DFT results

We ran r²SCAN on LaCuSn (space group F-43m) and found that its Sn 5s PDOS per atom integrated over occupied states is 1.4, its mean energy of the filled tin 5s states measured from the Fermi level is -7.13 eV, its Sn 5p PDOS per atom integrated over occupied states is 3.1 and its mean energy of the filled tin 5p states measured from the Fermi level is -1.80 eV.
When Sc$_3$Ni$_4$Ge$_4$ (scandium nickel germanide) (space group Immm) is calculated with r²SCAN, the ρ(300 K) for 8 nm × 8 nm wire (r2SCAN, SOC-corrected where applicable) is 46.0 μΩ cm, the r2SCAN Drude scattering time τ of electrons at 300 K, including any SOC correction is 15.3 fs, the Ziman resistivity ρ$_e$-ph at T = 77 K (r²SCAN plus SOC correction, if any) is 6.14 μΩ cm, the Drude plasma energy at the r2SCAN level, with any correction for the spin-orbit interaction is 2.67 eV, the temperature coefficient of the phonon-limited resistivity at 300 K (r2SCAN, with any spin-orbit correction) is 0.370 % per K and the maximum-to-minimum directional resistivity ratio from r2SCAN with any spin-orbit coupling correction is 2.60.
When tetragonal strontium carbide (space group I4/mmm) is calculated with vdW-DF3-opt2, the average volume per atom is 18.6 Å³/atom. In experiments on SrC2 (I4/mmm), the volume is 19.09 Å³/atom (diffraction).
We ran SevenNet-0 (machine-learned potential) on the Hf-Rh-Ni-Sn compound HfRhNiSn (space group F$\bar{4}$3m) and found that its formation energy per atom is -0.63 eV per atom.
When Y$_2$Fe$_2$CSn$_2$ (space group C2/m) is calculated with GGA-PBEsol, the lattice constant a is 11.06 Å, the unit-cell edge length b is 4.056 Å and the c is 7.085 Å.
We ran r²SCAN on YCuMo$_2$O$_8$ (yttrium copper molybdenum oxide) (space group P1) and found that its elastic shear modulus is 44.9 GPa, its tensile modulus is 116 GPa, its Poisson ratio (ν) is 0.29, its mass density is 5.16 g cm⁻³, its K is 81.5 GPa and its A^U is 1.8.
When the Al$_x$Ga$_{1-x}$As (x = 0.3125)–GaAs$_{1-x}$P$_x$ (x = 0.8125) heterointerface, (001) orientation, at the in-plane lattice constant of GaAs is calculated with HSE06 with spin–orbit coupling, the CBO (second layer − the first layer) is -0.130 eV, the VBO (first layer − the second layer) is 0.0454 eV, the calculated band gap of the first layer is 1.72 eV and the calculated band gap of the second layer is 1.63 eV.
When CsAsIF3 (space group C2/m) is calculated with HSE, the calculated band gap is 4.19 eV.
We ran r²SCAN on alpha-boron and found that its effective mass of electrons is 0.76 mₑ. As measured, B (β-rhombohedral, R-3m) has an electron mass of 4.5 m_e.
When orthorhombic NbFePd4 (space group Cmmm) is calculated with MACE-MPA-0 (machine-learned potential), the bulk elastic modulus is 159 GPa.
We ran r²SCAN on BiSrTeO$_6$ (space group P$\bar{3}$1c) (remark: has imaginary modes; without LO-TO splitting) and found that its highest optical phonon frequency at Γ is 665 cm-1.
When triiron tetraselenide (space group C2/m) is calculated with GGA-PBEsol, the electronic DOS in a window of about ±0.2 eV centered on the Fermi energy is 0.894 states/eV per atom, the degree of spin polarisation around E$_F$ is -20.45 % and the maximum spin magnetic moment on a single atom is 1.168 Bohr magnetons. As measured, it has an ordered moment of 2.89 μB (monoclinic Cr3S4 type, powder, for Fe, 4.2 K, neutron diffraction).
When Eu$_6$ReO$_{12}$ (europium rhenium oxide) (space group R$\bar{3}$) is calculated with HSE, the calculated band gap is 0.78 eV.
We ran r2SCAN+rVV10 on NaLiCaBr4 (space group Imma) and found that its Li–Br nearest-neighbor distance is 2.52 Å, its Ca–Br nearest-neighbor distance is 2.86 Å and its Na–Br nearest-neighbor distance is 2.90 Å.
When the Mg-In-Al compound Mg$_4$In$_3$Al (space group P4/mmm) is calculated with r²SCAN, the electronic density of states at the Fermi level N(E$_F$) is 0.37 per eV per atom.
We ran r2SCAN+rVV10 on In2Se3 (space group R-3c) (at 300 K) and found that its grain-interior phonon thermal conductivity parallel to a at 100 nm grain size is 1.4 W m-1 K-1, its lattice thermal conductivity along the b axis within a single 100 nm grain is 1.4 W m-1 K-1 and its c-axis lattice thermal conductivity of a single 100 nm grain is 1.6 W m-1 K-1.
When Y$_4$Bi$_2$N (yttrium bismuth nitride) (space group I4/mmm) is calculated with r2SCAN+rVV10, the ε″ (interband, 3 eV) is 12 and the ε″ (interband, 5 eV) is 11.
We ran r²SCAN on strontium dialuminate (space group C2/c) and found that its root-mean-square displacement of Sr along one axis at 298 K is 0.085 Å, its root-mean-square displacement of Al along one axis at 298 K is 0.070 Å and its root-mean-square displacement of O along one axis at 298 K is 0.086 Å.
We ran r²SCAN on Be$_{13}$Si$_2$P$_6$ (space group I$\bar{4}$3m) and found that its elastic shear modulus is 81 GPa and its tensile modulus is 190 GPa.
When Ge substituting for Al (site 1 of 3) in Pd4NiAl5 (space group P4/mmm) (1 in 20) is calculated with GGA-PBEsol, the electronic DOS in a window of about ±0.4 eV centered on the Fermi energy is 0.343 states/eV per atom.
When silver tetracyanoborate (space group P$\bar{4}$3m) is calculated with r²SCAN, the average volume per atom is 18.9 Å³/atom.
We ran r2SCAN with HSE06 band edges on Cr on Mg's site in Mg2TaN3 (space group C2/m) (site 2d at 0 0.5 0.5) (remark: further charges may be stable) and found that its emission linewidth at 300 K for electron capture by the +2 charge state is 0.46 eV.
We ran r2SCAN+rVV10 on BaAuSe$_2$ (barium gold selenide) (space group P4mm) and found that its CIE 1976 lightness is 67, its a* coordinate in CIELAB color space is -5, its yellowness (b*) is 11 and its C* value in CIELAB color space is 12.
When the Sr-Ir-Au compound Sr$_6$IrAu$_3$ (space group P2$_1$/c) is calculated with r²SCAN, the resistivity–mean free path product along the worst axis is 113 ×10⁻¹⁶ Ω m².
When H as an interstitial at the interface of Ge on Si(110) (1.59×10¹⁴ per cm²) is calculated with HSE, the interfacial segregation energy (Si bulk reference) is 0.04 eV, the interfacial segregation energy (Ge bulk reference) is 0.06 eV and the impurity energy in bulk germanium relative to bulk silicon is -0.02 eV.
We ran r²SCAN on V4Fe5Al (space group P4/mmm) and found that its average V Bader charge is 0.85 e, its average Fe Bader charge is -0.99 e and its average Al Bader charge is 1.53 e.
When magnesium indium sulfide (space group I$\bar{4}$2m) (for T = 600 K) is calculated with r2SCAN+rVV10, the cubic-to-harmonic force ratio in percent at classical thermal displacements is 28, the percent of heat-carrying phonon scattering due to four-phonon processes is 19 and the percentage contribution of tunneling to thermal conductivity is 4.
When Sm (0001) [P6$_3$/mmc] deposited on Mo$_3$Te$_4$ (10$\bar{1}$1) [R$\bar{3}$] is calculated with r2SCAN+rVV10, the separation work is 2.28 J m⁻², the shortest nearest-neighbour distance across the interface is 2.94 Å and the contact potential V$_c$ is -1.65 eV.
We ran r²SCAN on InAlTe$_3$ (indium aluminum telluride) (space group Cc) and found that its bulk elastic modulus is 23 GPa.
We ran r²SCAN on lithium hexafluoroplumbate (space group P$\bar{3}$1m) and found that its elastic shear modulus is 37 GPa and its tensile modulus is 93 GPa.
We ran r2SCAN+rVV10 on Mg(NO$_3$)$_2$·2H$_2$O (space group P2$_1$/c) and found that its m$_{dh}$* is 11 mₑ, its effective density of states at the valence band edge at 300 K is 9.1e+20 cm⁻³ and its energy spacing of the two uppermost valence bands is 0.00 eV.
We ran r²SCAN on Tl$_2$SrF$_8$ (thallium strontium fluoride) (space group C2/m) and found that its formation energy relative to the convex hull is 0.0 meV atom⁻¹, its cohesive energy (E$_{coh}$) is 3.82 eV per atom, its mass density is 7.53 g cm⁻³ and its formation energy with SOC is -2.617 eV per atom.